DFT results

Q: What does PET-OMAD-S (machine-learned potential) give for Ba1 Ni1 O3 (P63mc) (remark: doubtful)?
A: The atomic volume is 13 Å³ per atom.
In experiments on Ba1 Ni1 O3 (P63mc), the volume is 13.20 Å³/atom (diffraction).

Q: What does r2SCAN meta-GGA give for In$_2$BiSb (P4mm, no. 99) (remark: doubtful: it relaxed to a cell whose proportions differ from the given one's by over 8%)?
A: The atomic volume is 31 Å³ per atom.

Task: estimate the PET-OMAD-S+D3(BJ) (machine-learned potential) result for Cs2RbIrH6 (Fm-3m).
Answer: atomic volume 16 Å³ per atom

Task: estimate the HSE03 result for NaSbTe$_2$ (R3m, no. 160).
Answer: atomic volume 32 Å³ per atom

Task: estimate the r2SCAN meta-GGA result for NaTiVS3 (Cmcm).
Answer: atomic volume 19 Å³ per atom

Q: What does r2SCAN+rVV10 give for Fr$_2$TeCl$_4$ (I4/mmm, no. 139)?
A: The atomic volume is 39 Å³ per atom.

Task: estimate the r2SCAN+rVV10 result for Cs$_3$Tl$_3$CuBr$_8$ (C2/m, no. 12).
Answer: atomic volume 41 Å³ per atom

Q: What does GGA-PBEsol give for ZrSnO$_4$ (Pmmn, no. 59) (2:2 superlattice)?
A: The atomic volume is 11 Å³ per atom.